Calculated properties

Within HSE, hcp Ni (space group P63/mmc) (+3% shear strain between [1-100] and [11-20]) (remark: doubtful: the cell isn't fully relaxed) is found to have a density of states within about 0.2 eV of the Fermi level of 0.381 states/eV per atom, a spin polarisation near the Fermi level of -43.09 %, a largest spin moment on one atom of 0.966 μB, an energy relative to the unstrained cell of 46.12 meV/atom and a shear stress of 11.68 GPa. As measured, unstrained Ni (Fm-3m) has an ordered moment of 0.62 μB (for Ni, neutron scattering). CH3NH3C4H5O6 (space group P1, no. 1) was studied in r2SCAN+rVV10, where its mean Bader basin volume (C) equals 6.2 Å³, its mean Bader basin volume (H) equals 4.1 Å³, its mean Bader basin volume (O) equals 16.3 Å³ and its mean Bader basin volume (N) equals 13.3 Å³.